- cubic ZnTe [F-43m], under biaxial strain of +1.6% in the (001) plane: PBEsol volume 28.2 Å³ per atom; vs measured: unstrained ZnTe (F-43m): volume = 28.22 Å³/atom (diffraction)
- hexagonal Mg3AuGa5 [P-62m]: r2SCAN density 6.31 g/cm³, cohesive energy 2.77 eV/atom, states at Fermi level 0.284 per eV per atom
- calcite LuBO3 [R-3c]: HSE06 formation energy -3.20 eV per atom
- rhombohedral ordered TiCo2Sn0.5Si0.5 [R-3m], transition: Curie: PBE force theorem Curie-Weiss temperature by the force theorem 502 K, magnon bandwidth by the force theorem 614 meV, spin-wave stiffness by the force theorem 318 meV Å²
- tetragonal Ti3NbAl2 [I4/mmm], (001) surface plane: r2SCAN surface energy 2.00 J/m²
- Zr3Ni2AuAl3 [P-62m]: r2SCAN density 7.34 g/cm³, energy above competing phases 41 meV/atom, cohesive energy 5.15 eV/atom, states at Fermi level 0.48 per eV per atom
- face-centered cubic Sr: LDA bulk modulus 14 GPa; vs measured: bulk modulus = 11.83 GPa (isothermal, piston-cylinder compression)
- cubic Cs3InH6 [Fm-3m]: r2SCAN density 3.95 g/cm³, cohesive energy 2.02 eV/atom